Simulation summary

crystal, symmetry, case, theory, result, experimental value
cubic Laves phase ZrZn2, -, "ε = -3% along [001], all other strain components zero", PET-MAD-S 1.6 (machine-learned potential), "E(ε) − E(0) 10.01 meV atom⁻¹; uniaxial stress (+ tensile, − compressive) -6.686 GPa", -
hafnium(IV) selenide, -, "two-dimensional (2D) nanosheet, bilayer, 180° twist, Se on top of Se", LDA (VWN), calculated direct band gap 1.296 eV, -
rock-salt titanium(III) nitride, "Fm-3m, cubic", at a pressure of 4.5 GPa, r2SCAN meta-GGA, "average DOS within approximately ±0.2 eV of the Fermi level 0.401 states/eV per atom; average Fermi velocity 7.388 10⁵ m/s; directionally averaged bare plasma frequency 7.966 eV; product of resistivity and electron mean free path, averaged over directions 5.947 10⁻¹⁶ Ω m²", TiN (Fm-3m) at ambient pressure: plasma energy = 7 eV
BaGaSnH, "P3m1, trigonal", -, DFT (PBEsol), lattice parameter a 4.532 Å; unit cell dimension c 5.199 Å; density ρ 5.867 g cm⁻³; ⟨dNN⟩ 2.202 Å, -
Ru2PdBe2, "I4/mmm, tetragonal", -, r2SCAN meta-GGA, net magnetic moment μ 0.00 μB/atom, -
BiSeBr, Pnma, -, HSE06 hybrid DFT, calculated direct gap Eg^dir 2.36 eV, "BiSeBr (Pnma): smallest direct gap = 1.54 eV (film, room-temperature photoluminescence peak)"
Au2GaAl3, Pn-3m, -, r2SCAN meta-GGA, average volume per atom 18.2 A^3/atom, -
V2TaNbO8, "C2/m, monoclinic", "ε_[100] = -1.5%, uniaxial", DFT (PBE), calculated electronic band gap 0.00 eV, -